Computed values

PBE predicts that Ti9O (No. 12) has a magnetic moment of 0.00 μB/atom. PBEsol gives zinc-blende BP (F-43m) (-0.5% uniaxial strain along [111]) (remark: without LO-TO splitting) a highest-frequency Γ mode without LO–TO splitting of 819 1/cm. Experimentally, unstrained BP (zinc blende, F-43m) has a highest zone-centre phonon of 794 cm⁻¹ (300 K, Raman scattering). PET-OMat-S (machine-learned potential) gives In2AlN3 (Imm2) an average lattice thermal conductivity at room temperature of 59.38 W/m-K and an orientation-averaged phonon thermal conductivity at room temperature for isotopically pure material of 59.97 W/m-K. PBEsol predicts that TiNbN (P3m1) has a c13 of 125.7 GPa, a c33 of 428.4 GPa, a c44 of 92.89 GPa, an intraband plasma frequency ωp (isotropic average) of 2.393 eV, a Drude plasma frequency for light polarized in the basal plane of 2.216 eV and a c-axis unscreened plasma energy of 2.713 eV. r2SCAN+rVV10 gives MgO2 (Pa-3) a density of 3.34 g/cc, a formation energy with respect to competing phases of 109 meV/atom and an atomization energy per atom of 4.44 eV per atom. Experimentally, it has a density of 3.3 g/cm³ and a cohesive energy of 303.6 kcal/mol (single crystal, atomization enthalpy at 298.15 K). LDA predicts that AlInSb2 (P-4m2) has a volume of 30.6 Å^3/atom. the study of a defect (r2SCAN, against HSE06's band edges) gives a H_i center in thiogallate-type cadmium aluminum sulfide an E_f(defect) at EF = (EV + EC)/2 for the most favorable chemical potentials of 1.19 eV. HSE06 with spin-orbit coupling gives NaBaBi (No. 189) a calculated Eg of 0.39 eV.